{"formula": "monoclinic ordered Mg0.125Zn0.875O", "sg": "Cm", "case": "oxygen vacancy, position 2a, x/a = 0.28, y/b = 0, z/c = 0.67", "xc": "HSE06", "remark": "further charges may be stable", "(0/+2) charge transition level above the VBM [eV]": 1.67, "(0/+2) charge transition level below the CBM [eV]": 1.14}
{"formula": "monoclinic K3PrBi2Se6", "sg": "C2/m", "xc": "r2SCAN+rVV10", "Bader volume averaged over K sites [Å³]": 21.5, "Bader volume averaged over Pr sites [Å³]": 21.0, "Bader volume averaged over Bi sites [Å³]": 23.9, "Bader volume averaged over Se sites [Å³]": 38.4}
{"formula": "orthorhombic GaCr2Ti2S8", "sg": "Imm2", "xc": "r2SCAN", "elastic stiffness C11 [GPa]": 127, "elastic stiffness C12 [GPa]": 34.1, "elastic stiffness C13 [GPa]": 49.5, "elastic stiffness C22 [GPa]": 134, "elastic stiffness C23 [GPa]": 48.0, "elastic stiffness C33 [GPa]": 107}
{"formula": "hexagonal MnRhAs", "sg": "P-62m", "xc": "r2SCAN", "zero-point lattice expansion ΔV/V [% of volume]": 0.47, "equilibrium volume at 300 K [Å^3/atom]": 15.21, "mass density at 300 K [g/cm³]": 8.47, "bulk modulus K0 in the static approximation [GPa]": 145, "bulk modulus (0 K) [GPa]": 142, "bulk modulus (300 K) [GPa]": 137, "experimental value": "volume 15.02 Å³/atom (diffraction), bulk modulus 117.2 GPa (high-pressure X-ray diffraction)"}
{"formula": "Ba3CoN3", "sg": "P63/m", "xc": "r2SCAN", "logarithmic volume derivative of the magnetic moment": 0.04, "hydrostatic bulk modulus [GPa]": 29.6}
{"formula": "Ti4Ru3Rh", "sg": "Pmmm", "xc": "r2SCAN", "elastic stiffness C11 [GPa]": 394, "elastic stiffness C12 [GPa]": 138, "elastic stiffness C13 [GPa]": 135, "elastic stiffness C22 [GPa]": 357, "elastic stiffness C23 [GPa]": 182, "elastic stiffness C33 [GPa]": 358}
{"formula": "TaON(11-1)/Ca2GeO4(101) heterointerface", "xc": "r2SCAN+rVV10 with HSE06 band edges", "valence band lineup (film measured from the substrate) [eV]": 1.68, "conduction band lineup (film measured from the substrate) [eV]": -0.69}
{"formula": "(110) cubic Mn2CoSn surface", "sg": "F-43m", "case": "8.4 Å thick film", "xc": "r2SCAN", "remark": "doubtful: it includes the strain energy of another functional's geometry", "surface energy per unit area [J m⁻²]": 0.46}
{"formula": "low-temperature monoclinic BaBiO3", "sg": "P2_1/c", "case": "temperature: 300", "xc": "Boltzmann equation in r2SCAN", "κl,avg (300 K, phonon BTE, r2SCAN) [W m-1 K-1]": 1.12, "smallest principal value of the lattice thermal conductivity tensor at 300 K from the Boltzmann transport equation with r²SCAN [W m-1 K-1]": 1.02, "ratio of largest to smallest principal lattice thermal conductivity at 300 K from the phonon Boltzmann equation at the r²SCAN level": 1.20, "mean ratio of phonon line width to phonon frequency at 300 K (DFT-BTE, r2SCAN) [%]": 7.63, "wave-like tunneling fraction of the lattice thermal conductivity at 300 K from the Boltzmann transport equation with r2SCAN [%]": 44.92, "experimental value": "BaBiO3 (C2/m): thermal conductivity 1.6 W/(m K) (295 K)"}
{"formula": "orthorhombic Ir3Pt2P2", "sg": "Cmcm", "xc": "r2SCAN+rVV10", "calculated density [g/cm³]": 16.84, "formation energy with respect to competing phases [meV per atom]": 3, "E_coh [eV/atom]": 6.43, "N(EF) [per eV per atom]": 0.28}
{"formula": "ThZr2Co9", "sg": "R-3m", "xc": "r2SCAN", "atomic volume [Å^3/atom]": 14.0}
{"formula": "orthorhombic Ag2MgF5", "sg": "Pbcn", "xc": "r2SCAN", "Vzz at the Ag nucleus [×10²¹ V/m²]": -6.61, "quadrupole asymmetry parameter for silver": 0.45, "Vzz at the Mg nucleus [×10²¹ V/m²]": -0.73, "quadrupole asymmetry parameter for magnesium": 0.05, "unsigned quadrupole coupling constant (QCC) of Mg [MHz]": 3.54, "highest-frequency Mg NQR line [MHz]": 1.06}